Computed values

## HgMgS2 (Cm)
SCAN+rVV10 results
conduction-band effective mass: 0.19 m₀

## K2ThTe3O12 (Pnma)
HSE06 hybrid DFT results
calculated direct band gap: 3.67 eV
calculated band gap including spin-orbit coupling: 3.67 eV
calculated min. direct gap (incl. SOC): 3.67 eV

## potassium gadolinium molybdate (P-1)
r2SCAN meta-GGA results
Néel point: 0.25 K
mean-field critical temperature: 0.93 K
Curie–Weiss temperature: -1.2 K
spin wave (SW) bandwidth W_SW: 0.057 meV
maximum magnon propagation speed: 0.027 km s⁻¹
lowest magnon velocity: 0.01 km s⁻¹

## V2MnO4 (I41/a)
r2SCAN+U results
energy above the hull (EAH): 0.0 meV per atom
crystallographic density D_x: 4.72 g/cc
lab value: V2MnO4 (cubic spinel, Fd-3m): density 4.76 g/cm³ (pycnometry)

## In3Au2Sb5 (C2/m)
DFT (PBEsol) results
atomic volume: 25 A^3/atom

## NiCoAs (Pnma)
r2SCAN meta-GGA results
unscreened Drude plasma energy: 1.81 eV
unscreened plasma energy (minimum over polarisation directions): 1.66 eV
lowest plasmon excitation energy: 21.02 eV
solar absorptance at zero transmittance: 45 %
luminous transmittance of a 10 nm thick film: 22 %
bandwidth of hyperbolic dispersion: 0.00 eV

## LaRh on amorphous ZrO2
r2SCAN with HSE06 band edges results
remark: a learned potential made the glass; doubtful
hole barrier height: 4.322 eV

## Al5PSb4 (Imm2)
PET-MAD-S 1.6 (machine-learned potential) results
Θ_D (elastic): 306.9 K

## SrAg2GeSe2S2 (C2)
HSE06 with spin–orbit coupling results
S_undoped(600 K) with DOS scattering: -468 μV/K
S_undoped(900 K) with DOS scattering: -226 μV/K

## rock-salt zinc oxide (Fm-3m)
HSE06 hybrid DFT results
calculated direct band gap: 3.94 eV
lab value: ZnO (P63mc): band gap 3.37 eV (powder, 10 K, photoluminescence)

## PdSrSb (P-6m2), +3% uniaxial strain along [1-100], other dimensions held
rev-vdW-DF2 results
wavenumber of the lowest-lying optical phonon at the Brillouin zone centre (negative if imaginary): 79.41 1/cm

## ZrFeKSe3 (P21/m)
r2SCAN+rVV10 shifted to the HSE06 gap results
calculated energy difference ΔE (absorption onset minus band gap): 0.03 eV
direct optical absorption onset E_onset at 10 μm⁻¹: 1.94 eV
direct-transition absorption coefficient α(589 nm): 15 per μm
ideal PCE at 0.5 μm absorber thickness (direct transitions only): 26.0 %

## InNi3 (I4/mmm)
r2SCAN meta-GGA results
mean Bader charge on nickel atoms: -0.16 e
mean Bader charge on indium atoms: 0.49 e

## Ag2Mg15Sr2 (R-3m)
r2SCAN meta-GGA results
absorptive part of the interband relative permittivity at 0.5 eV: 114
absorptive part of the interband relative permittivity at 0.75 eV: 69
absorptive part of the interband relative permittivity at 1 eV: 38
absorptive part of the interband relative permittivity at 1.25 eV: 28
absorptive part of the interband relative permittivity at 1.5 eV: 28
absorptive part of the interband relative permittivity at 2 eV: 14

## Sr4SeTe3 (Cmmm), +2.4% uniaxial strain along [100]
MVS results
harmonic average of the effective mass of holes over crystal directions: 0.460 m₀

## CrFeCuO4 (P4122)
r2SCAN+U results
formation energy per atom: -1.6 eV per atom

## AuPdBa2 (P4/mmm)
r2SCAN meta-GGA results
bandwidth of hyperbolic dispersion: 0.00 eV
absorptive part ε_2 of the interband dielectric function averaged from 800 to 2500 nm: 9.2

## InSb3Se6 (R3m)
HSE06 hybrid DFT results
calculated electronic band gap: 0.5 eV

## tantalum disilicide (10−11) (C40 structure) covered by cadmium(0001)
r2SCAN+rVV10 results
ideal work of separation (W_sep): 1.54 J m⁻²
work of adhesion (capped at twice the metal surface energy): 0.92 J m⁻²
Young's contact angle: 0 deg
metal–substrate distance: 1.95 angstrom

## Ga2PtLa (100) surface (Cmcm), 8.7 Å film
r2SCAN+SOC results
remark: doubtful: it includes the strain energy of another functional's geometry
E_surf: 1.2 J m⁻²

## BiGaIn2 (P4/mmm)
r2SCAN+rVV10 results
bandwidth of hyperbolic dispersion: 0.00 eV
absorptive part ε_2 of the interband dielectric function averaged from 800 to 2500 nm: 66

## Sn2Hg2Sr (C2/m), p-type carriers
r2SCAN with spin–orbit coupling results
remark: The undoped crystal's own electrons and holes change the coefficient by 10 μV/K or more up to 10²¹ per cm³ at 300 K, up to 10²¹ at 600 K and up to 10²¹ at 900 K, and the second set's often at heavier doping and lower temperature too. Those values, of which some even have their sign reversed, hang on the overlap, and on giving electrons and holes the same relaxation time. r2SCAN can close a real gap
absolute Seebeck coefficient S(T = 600 K) at doping level N = 1e+18 cm⁻³: -8 μV/K
absolute Seebeck coefficient S(T = 600 K) at doping level N = 1e+19 cm⁻³: -8 μV/K
absolute Seebeck coefficient S(T = 600 K) at doping level N = 1e+20 cm⁻³: -9 μV/K
absolute Seebeck coefficient S(T = 600 K) at doping level N = 1e+21 cm⁻³: -8 μV/K

## Hf4Pd (I4/mmm)
r2SCAN meta-GGA results
magnetic moment: 0.0 μ_B/atom

## GePN3 (P21), at 600 K
r2SCAN meta-GGA results
phonon frequency at 50% of cumulative κ_lat (grain size 100 nm): 116 1/cm
phonon frequency at 90% of cumulative κ_lat (grain size 100 nm): 230 1/cm

## Sn3Al2Ir3Ru3Ta5Li2 (20-1) surface (C2)
r2SCAN meta-GGA results
remark: may be polar
E_surf: 2.3 J m⁻²

## strontium molybdate (P21/c), fluorine dopant on an oxygen site (F_{O}), site 4e at 0.34 0.6 0.01
HSE06 hybrid DFT results
(0/+1) CTL above the VBM: 4.02 eV
donor ionization energy (0/+1): 1.72 eV

## BaAl2O7B2 (R32), nitrogen dopant on an oxygen site (N_{O}), site 18f at 0.03 0.57 0.93
r2SCAN with HSE06 band edges results
zero-phonon line for electron capture in charge state 0: 3.21 eV
E_rel (e⁻ capture at q = 0): 1.36 eV
average phonon energy ⟨ħω⟩ for electron trapping at a defect of charge 0: 89 meV
classical CC-diagram barrier to nonradiative electron trapping by a defect of charge 0: 0.63 eV
PL band maximum ħω_max for radiative capture of a CBM electron in charge state 0: 1.85 eV
300 K emission peak width (FWHM) for capture of a CBM electron by the 0 charge state: 0.85 eV

## Ta3LiN4 (Pnnm)
r2SCAN meta-GGA results
formation energy per atom: -1.4 eV per atom

## lithium yttrium molybdate (P-1)
HSE06 hybrid DFT results
atomic volume: 13 A^3/atom
lab value: volume 13.00 Å³/atom (diffraction)

## Mg2BaH6 (P4/mmm)
r2SCAN meta-GGA results
ΔE(VB1–VB2): 0.59 eV

## Hf2N2Se (Immm)
DFT (PBEsol) results
atomic volume: 17 A^3/atom

## Rh6Ce2P (Fm-3m)
r2SCAN meta-GGA results
average atomic basin volume of cerium from Bader analysis: 17.3 Å³
average atomic basin volume of rhodium from Bader analysis: 17.2 Å³
average atomic basin volume of phosphorus from Bader analysis: 11.0 Å³